DFT results

YSe in P-6m2
functional: DFT-r2SCAN
ΔH_f: -2.0 eV/atom

CuReO4 in I41cd
functional: DFT-r2SCAN
ΔH_f: -1.4 eV/atom

Cs2KRhH6 in Fm-3m
functional: DFT-r2SCAN
ΔH_f: -0.4 eV/atom

monoclinic CuPbCsS₂ in P2/c
functional: r2SCAN+rVV10
ΔH_f: -0.7 eV/atom

monoclinic In₂Au₂Rb in C2/m
functional: DFT-r2SCAN
ΔH_f: -0.3 eV/atom

Cs2Ca2SbBi in P4mm
functional: PBEsol+D3(BJ)
ΔH_f: -0.8 eV/atom

GeSi2P4 in P-3m1
functional: r2SCAN+rVV10
ΔH_f: 0.0 eV/atom

tetragonal europium(III) oxybromide (EuOBr) in P4/nmm
functional: DFT-r2SCAN
ΔH_f: -2.7 eV/atom

orthorhombic AuNb₅Ti₆ in Immm
functional: DFT-r2SCAN
ΔH_f: 0.0 eV/atom

beta-potassium tetrahydridoborate
functional: DFT-r2SCAN
ΔH_f: -0.5 eV/atom
measured: KBH4 (crystalline, Fm-3m): formation enthalpy -228.8 kJ/mol (powder, 298.15 K)

tetragonal ordered Cd₀.₅Hg₀.₅BeS₂ in I4̄2m
functional: MACE-MPA-0 (machine-learned potential)
ΔH_f: -0.6 eV/atom

Sc2GaVO6 in R3
functional: r2SCAN+U
ΔH_f: -3.1 eV/atom

cubic Ni₃Pu in Pm3̄m
functional: DFT-PBEsol
remark: doubtful
ΔH_f: -0.2 eV/atom

monoclinic CoHf₃Ge₃ in C2/m
functional: DFT-r2SCAN
ΔH_f: -0.7 eV/atom

Mo2IrCo in P4/mmm
functional: DFT-PBEsol
ΔH_f: -0.2 eV/atom

tetragonal Ta₅Ge₃ in I4/mcm
functional: optB86b-vdW
ΔH_f: -0.4 eV/atom

rhombohedral CoBaSi₂ in R3̄m
functional: DFT-r2SCAN
ΔH_f: -0.4 eV/atom

monoclinic PdNa₂F₅ in C2/m
functional: DFT-r2SCAN
ΔH_f: -2.3 eV/atom

orthorhombic La₂N₃ in Cmcm
functional: DFT-r2SCAN
ΔH_f: -1.2 eV/atom

tetragonal In₂Ni₁₂CrV in I4/mmm
functional: PET-OMat-S (machine-learned potential)
ΔH_f: -0.1 eV/atom

cubic GaFePdHf in F4̄3m
functional: DFT-r2SCAN
remark: not the ground state
ΔH_f: -0.4 eV/atom

monoclinic Nb₂TiO in C2
functional: r2SCAN+rVV10
ΔH_f: -1.4 eV/atom

NaLi2TiCl6 in P1
functional: r2SCAN+U
ΔH_f: -2.0 eV/atom

CuCo3(PO4)4 in Pm
functional: DFT-r2SCAN
ΔH_f: -1.8 eV/atom